PBEsol predicts that Li₂RbTlTeSe in Pm (-1.5% equibiaxial strain in (001)) has a cell volume per atom of 27 Å^3/atom.
r²SCAN predicts that Zn₁₅Ru₂Y₂ in R3̄m has a L* value of 84, an a* (CIELAB colour) of -1, a CIELAB b* (+ yellow, − blue) of 7 and a C* value in CIELAB color space of 7.
r2SCAN+SOC predicts that p-type conduction in ordered CaHf₀.₅Zr₀.₅O₃ in P2₁/c has a Seebeck coefficient S at T = 900 K and doping concentration 1e+18 cm⁻³ of 872 uV/K, a Seebeck coefficient S at T = 900 K and doping concentration 1e+19 cm⁻³ of 674 uV/K, a Seebeck coefficient S at T = 900 K and doping concentration 1e+20 cm⁻³ of 476 uV/K and a Seebeck coefficient S at T = 900 K and doping concentration 1e+21 cm⁻³ of 286 uV/K.
r²SCAN predicts that BiNbTi₂ in P4/mmm has an electric field gradient V_zz at Ti of -2.21 ×10²¹ V/m², an electric field gradient asymmetry η at the titanium nucleus of 0.00, a magnitude of e²qQ/h at the Ti site of 13.2 MHz, a maximum titanium nuclear quadrupole resonance (NQR) frequency of 2.82 MHz, an electric field gradient V_zz at Nb of 13.1 ×10²¹ V/m² and an electric field gradient asymmetry η at the niobium nucleus of 0.00.
r²SCAN predicts that OsPb₂Na₂O₆ in C2/m has a computed band gap of 0.0 eV.
PBEsol gives KRbSe in F4̄3m a static relative permittivity of 6.
r2SCAN shifted to the HSE06 gap predicts that NaCmF₄ in P3 has a refractive index for 589 nm light polarised normal to the c axis of 1.55 and a c-axis refractive index at 589 nm of 1.56.
r2SCAN+rVV10 gives a nanosheet of aluminum trichloride (AlCl₃) in R3̄ (1L) a cleavage energy of 0.2 J m-2.
r²SCAN gives AuIrTi in C2/m a per-atom electron population of the occupied Ti(3d) states of 2.9, a normalized first moment of the occupied Ti 3d projected density of states about E_F of -2.57 eV, a per-atom electron population of the occupied Ir(5d) states of 7.9, a normalized first moment of the occupied Ir 5d projected density of states about E_F of -3.44 eV, a per-atom electron population of the occupied Au(5d) states of 9.6 and a normalized first moment of the occupied Au 5d projected density of states about E_F of -5.00 eV.
r²SCAN predicts that PuPb₂CsO₆ in R3 has an electron density-of-states effective mass of 16 m_0, an effective density of states for electrons at T = 300 K of 1.6e+21 cm⁻³, a ΔE to next CB (same spin) of 0.00 eV, a hole mass of 1.8 m_0, a hole DOS effective mass of 6.9 m_0 and an effective density of states at the valence band edge at 300 K of 4.6e+20 cm⁻³.
r²SCAN gives Ba₂RbP₅O₁₅ in Pc an average partial charge on rubidium by Bader partitioning of 0.91 e, an average partial charge on barium by Bader partitioning of 1.73 e, an average partial charge on phosphorus by Bader partitioning of 3.86 e and an average partial charge on oxygen by Bader partitioning of -1.58 e.
r²SCAN predicts that Ga₂InBiS₆ in C2/c (at a temperature of 300 K) has a lattice thermal conductivity κ_L of an individual 100 nm crystallite along the a axis of 0.76 W m⁻¹ K⁻¹, a lattice thermal conductivity κ_L of an individual 100 nm crystallite along the b axis of 0.70 W m⁻¹ K⁻¹ and a lattice thermal conductivity along the c axis within a single 100 nm grain of 0.98 W m⁻¹ K⁻¹.
r²SCAN gives sodium peroxide (Na₂O₂) in P6̄2m (remark: signs depend on the cell's orientation) a r11^el of 0.26 pm/V.
r²SCAN predicts that the neutral point defect v(C) in Sc₆CN₂ in C2/m (carbon chemical potential at its upper limit) has a formation energy without structural relaxation of 2.62 eV.
r²SCAN predicts that Zn₆AuIrBa₂ in Fm3̄m has a DOS at E_F of 0.33 per eV per atom.
r²SCAN gives SrIrAl4 in Pmma a bulk modulus B of 70 GPa.
PBEsol gives Ti₂₃Te₁₀ in C2/m a total magnetic moment per atom of 0.0 Bohr magnetons per atom.
r²SCAN predicts that Fe₃Ba₄S₆F₄ in Pnma has a per-atom electron population of the occupied F(2p) states of 5.8 and a F 2p-band center vs. VBM (occupied states) of -4.22 eV.
r²SCAN gives Y₄CS₃ in Cmmm a formation energy from the elements of -1.9 eV atom⁻¹.
LDA predicts that a sheet of MoSeTe in P63mc (1 layer) (remark: doubtful) has a conduction band minimum below the vacuum level of 3.7 eV.
HSEsol gives AuPd₄ in Immm (+0.5% equibiaxial strain in (010)) a cell volume per atom of 15 Å^3/atom.
r²SCAN gives Co2Zn11 in I-43m a per-atom electron population of the occupied Co(3d) states of 8.2, a normalized first moment of the occupied Co 3d projected density of states about E_F of -1.63 eV, a per-atom electron population of the occupied Zn(3d) states of 10 and a normalized first moment of the occupied Zn 3d projected density of states about E_F of -7.74 eV.
r2SCAN+U gives UPbK₂Br₈ in P2/m a [101] hole mass of 0.63 m_0, a hole effective mass along the b axis of 1.7 m_0 and a m_h* at 6° from [101̄] of 24 m_0.
r2SCAN+rVV10 gives GaTlGeTe₃ in Cmcm an average partial charge on thallium by Bader partitioning of 0.48 e, an average partial charge on gallium by Bader partitioning of 0.64 e, an average partial charge on germanium by Bader partitioning of 0.48 e and an average partial charge on tellurium by Bader partitioning of -0.53 e.
HSE06 predicts that K3YPu2Se6 in C2/m has a computed smallest direct gap of 2.59 eV.
r2SCAN+rVV10 predicts that GaMnAg₂Se₄ in I4̄ has an average frequency weighted by the Ag partial VDOS of 81 cm⁻¹, an average frequency weighted by the Mn partial VDOS of 176 cm⁻¹, an average frequency weighted by the Ga partial VDOS of 167 cm⁻¹ and an average frequency weighted by the Se partial VDOS of 145 cm⁻¹.
r2SCAN+rVV10 gives C₁₈H₁₂CrF₆ in P1̄ a m_h* (5° from b) of 11 m_0 and an effective mass of holes at 15° to the bc-plane normal of 43 m_0.
r2SCAN+SOC gives holes in La3SbS6 in Cmc21 a Seebeck coefficient S at T = 900 K and doping concentration 1e+18 cm⁻³ of 732 uV/K, a Seebeck coefficient S at T = 900 K and doping concentration 1e+19 cm⁻³ of 540 uV/K and a Seebeck coefficient S at T = 900 K and doping concentration 1e+20 cm⁻³ of 340 uV/K.
r2SCAN+rVV10 predicts that Bi₃Ca₈Sb₃ in C2 has a stiffness matrix element C44 of 16.3 GPa, a stiffness matrix element C55 of 27.9 GPa, a stiffness matrix element C66 of 15.2 GPa, a stiffness matrix element C15 of 0.0 GPa, a stiffness matrix element C25 of 1.0 GPa and a stiffness matrix element C35 of -4.5 GPa.
r²SCAN gives MgGaIrO5 in P-1 a total magnetic moment per atom of 0.0 Bohr magnetons per atom.
r2SCAN0 predicts that Cu2S in Pn-3m has a computed minimum direct band gap of 3.604 eV. In the lab, Cu2S (monoclinic low chalcocite, P21/c) shows a smallest direct gap of 1.28 eV (nanostructure, film, UV-visible reflectance).
r²SCAN gives non-crystalline Fe₇₂B₁₆Zr₁₂ (remark: a learned potential made the glass) a harmonic lattice specific heat C_V at 100 K of 0.229 J g⁻¹ K⁻¹, a harmonic lattice specific heat C_V at 150 K of 0.315 J g⁻¹ K⁻¹, a harmonic lattice specific heat C_V at 200 K of 0.364 J g⁻¹ K⁻¹, a harmonic lattice specific heat C_V at 250 K of 0.395 J g⁻¹ K⁻¹, a harmonic lattice specific heat C_V at 300 K of 0.414 J g⁻¹ K⁻¹ and a harmonic lattice specific heat C_V at 400 K of 0.437 J g⁻¹ K⁻¹.